First-principles data

At the PET-OMAD-S (machine-learned potential) level, CrB-type CaSi in Cmcm (-0.8% biaxial strain in the (001) plane) (remark: without LO-TO splitting) shows a highest phonon wavenumber at q = 0 (without LO–TO splitting) of 382 cm⁻¹. When CaSi (Cmcm) is measured, the highest zone-centre phonon is 355.9 cm⁻¹ (film, micro-Raman at room temperature).
At the rev-vdW-DF2 level, an atomically thin sheet of SnMgO₂ in Aem2, No. 39 (N = 3 layers) shows a cleavage energy of 0.42 J m⁻².
At the PBEsol on HSE06 bands + SOC level, Al₂AsSb in P4̄m2, No. 115 shows a direction-averaged μe at 300 K of 1449 cm2/V·s, a μn (⊥ c, T = 300 K) of 1473 cm2/V·s, a μe along c at 300 K of 1400 cm2/V·s, an average electron mobility in the strained plane at 300 K of 1473 cm2/V·s and a μe at 300 K (⊥ strained plane) of 1400 cm2/V·s.
At the isotropic Eliashberg theory in PBEsol level, LiPdSb in F4̄3m, No. 216 shows a superconducting critical temperature Tc from the isotropic Eliashberg equations of 0.9 K.